Within r2SCAN+U+rVV10, NaTiBr₄ (space group P2/m) is found to have an energy above hull of 15 meV/atom and a density of 3.82 g/cm³. Within r2SCAN, ScAlN₂ (space group Pmmn) is found to have a longest distance from N to its first shell of neighbours of 2.241 Å. Li₄I₂BrCl (space group Pmn2₁) was studied in r2SCAN+rVV10, where its volume equals 26.8 Å³/atom. Within r2SCAN with HSE06 band edges, Sr vacancy in Sr3Al3Ge2SbO14 (space group P321) (in the growth that favours it most) (remark: further charges may be stable) is found to have a formation energy with Fermi level in mid gap of 2.48 eV. CsZnP (space group P6̄m2) (-2.4% uniaxial strain along [1-100]) was studied in r2SCAN+D3(BJ), where its hole mass (harmonic mean over directions) equals 0.278 m_e, its energy relative to the unstrained cell equals 4.924 meV/atom and its uniaxial stress, positive in tension equals -2.368 GPa. cubic spinel zinc gallate (-0.5% uniaxial strain along [111]) was studied in r2SCAN, where its energy relative to the unstrained cell equals 0.240 meV/atom and its uniaxial stress, positive in tension equals -1.483 GPa. C7H5ON (space group P-1) was studied in r2SCAN+rVV10, where its volume equals 10.2 Å³/atom. In the lab, it shows a volume of 10.98 Å³/atom (174 K, diffraction). tetragonal yttrium dicarbide (-2% uniaxial strain along [110]) was studied in r2SCAN (remark: without LO-TO splitting), where its highest zone-center phonon equals 1677 cm-1. Within r2SCAN, CrCo4Ni (space group P4/mmm) is found to have a width of hyperbolic range of 0.00 eV and a mean interband ε2 from 800 to 2500 nm of 62. BaSr₂As₂ (space group P3̄m1) (at 300 K) was studied in r2SCAN+rVV10, where its frequency below which heat is carried (50%) equals 41 cm-1 and its frequency below which heat is carried (90%) equals 108 cm-1. Cs₂Te₃ (space group Cmc2₁) was studied in r2SCAN+SOC (remark: The undoped crystal's own electrons and holes change the coefficient by 10 μV/K or more up to 10¹⁸ per cm³ at 600 K and up to 10¹⁹ at 900 K, and the second set's often at heavier doping and lower temperature too. Those values, of which some even have their sign reversed, hang on the gap, and on giving electrons and holes the same relaxation time. r2SCAN usually makes a gap too narrow. HSE06 gives these bands a gap of 1.08 eV), where its undoped conductivity over relaxation time (600 K) equals 0.011 ×10¹⁸ per Ω m s and its undoped conductivity over relaxation time (900 K) equals 0.20 ×10¹⁸ per Ω m s. Within r2SCAN, Ni6Au2NS (space group R-3m) is found to have a states at the Fermi level per eV per atom of its element (Ni 3d) of 0.92, a states at the Fermi level per eV per atom of its element (Au 5d) of 0.082, a states at the Fermi level per eV per atom of its element (N 2p) of 0.36 and a states at the Fermi level per eV per atom of its element (S 3p) of 0.27. Within r2SCAN, AlSiLaOxNy glass (Al:Si:La = 58:37:5, O:N = 60:40) (remark: a learned potential made the glass) is found to have a formation energy of -2.264 eV/atom. SrPd4Bi2 (space group P42/mnm) was studied in r2SCAN, where its states at Fermi level with spin-orbit coupling equals 0.45 per eV per atom. Within r2SCAN and HSE06, Cs4IrO4 (space group C2/m) is found to have a strongest infrared line of 558 cm-1, a strongest infrared line's intensity of 1581 km/mol, a total infrared intensity of 4428 km/mol and a highest polar longitudinal frequency of 644 cm-1. Within r2SCAN, FeGa₂Se₄ (space group P4̄2m) (remark: not the ground state) is found to have a largest spin moment on one atom of 3.414 μB. hexagonal chromium disilicide was studied in r2SCAN0, where its theoretical least direct gap equals 2.60 eV. Experiment gives it a smallest direct gap of 0.67 eV (optical absorption). Sc₆C₂ON₂ (space group C2/m) was studied in r2SCAN, where its nearest neighbours (Sc–O) equals 2.17 Å, its nearest neighbours (Sc–C) equals 2.22 Å and its nearest neighbours (Sc–N) equals 2.24 Å. LiMnF₄ (space group P2₁/c) was studied in r2SCAN+U, where its electron effective mass equals 7.30 m_e. Within r2SCAN, TaTiGe₂ (space group P2/m) is found to have a mean distance from the Ta site to its 12 nearest neighbours of 2.887 Å. Within r2SCAN+U, Cr₂MoSiO₆ (space group P1) is found to have an isochoric specific heat at 298 K of 0.543 J/(g K). Within r2SCAN+rVV10, BaZrBi₂ (space group R3̄m) is found to have a field gradient Vzz (Ba) of -2.42 ×10²¹ V/m², a field gradient's asymmetry (Ba) of 0.00, a quadrupole coupling size (Ba) of 13.8 MHz, a highest NQR line (Ba) of 6.90 MHz, a field gradient Vzz (Zr) of -2.29 ×10²¹ V/m² and a field gradient's asymmetry (Zr) of 0.00. Hole-type charge carriers in Cu₃VTe₂Se₂ (space group Cmm2) was studied in r2SCAN+SOC (remark: The undoped crystal's own electrons and holes change the coefficient by 10 μV/K or more up to 10¹⁸ per cm³ at 600 K and up to 10¹⁹ at 900 K, and the second set's often at heavier doping and lower temperature too. Those values hang on the gap, and on giving electrons and holes the same relaxation time. r2SCAN usually makes a gap too narrow), where its Seebeck coefficient at 600 K (doping 1e+18 per cm³) equals 500 μV/K, its Seebeck coefficient at 600 K (doping 1e+19 per cm³) equals 331 μV/K, its Seebeck coefficient at 600 K (doping 1e+20 per cm³) equals 175 μV/K and its Seebeck coefficient at 600 K (doping 1e+21 per cm³) equals 90 μV/K. Within a dielectric-dependent hybrid+SOC, Na0.5Ag0.5TaO3/KTa0.75Sb0.25O3 on KTaO3(001) is found to have a hole barrier from the first layer into the second of 0.615 eV, a theoretical first layer's gap of 3.525 eV and a theoretical second layer's gap of 4.103 eV.